First-principles data

crystal, space group, case, functional, average volume per atom [Å³ per atom], lab value
Mg₄NiPt₁₅, "P4/mmm, #123", -, r2SCAN, 15.0, -
EuAg₂SiS₄, "I222, #23", -, r2SCAN, 21.6, -
Ba₂CaV₂O₈, "R3̄m, #166", -, r2SCAN, 15.1, -
Cd₃Hg₂S₅, "Imm2, #44", -, Stillinger-Weber (force field), 25.0, -
palladium monoselenide, "P6₃/mmc, #194", -, MACE-MPA-0 (machine-learned potential), 19.1, "PdSe (P42/mbc): volume 19.50 Å³/atom (153 K, diffraction)"
Na₆AsPS₈, "Pm, #6", +2% uniaxial strain along [001], SG4, 26.6, -
Co₂Cu₇, "P3̄1m, #162", -, r2SCAN+rVV10, 11.2, -
HgNi₆O₇, "P3̄m1, #164", -, r2SCAN+U, 10.1, -
HfZr₂SiO₈, "I4̄2m, #121", at 20 GPa, r2SCAN, 9.9, -
RbAsP₂O₇, "P1̄, #2", -, r2SCAN, 16.3, -
kesterite-type CZGeS, -, +3% biaxial strain in the (100) plane, r2SCAN+rVV10, 18.7, -
Cu₂NiSnO₄, "P2/m, #10", -, r2SCAN+U, 12.2, -
Ba₃TiTa₂O₉, "P1̄, #2", -, r2SCAN+U, 13.8, -
B₅PAs₃Sb, "R3m, #160", +3% biaxial strain in the (10-10) plane, HSE06, 14.7, -
Ni5Ga, Cmmm, -, r2SCAN, 10.9, -
YRhAs, "Pnma, #62", -, r2SCAN, 18.4, -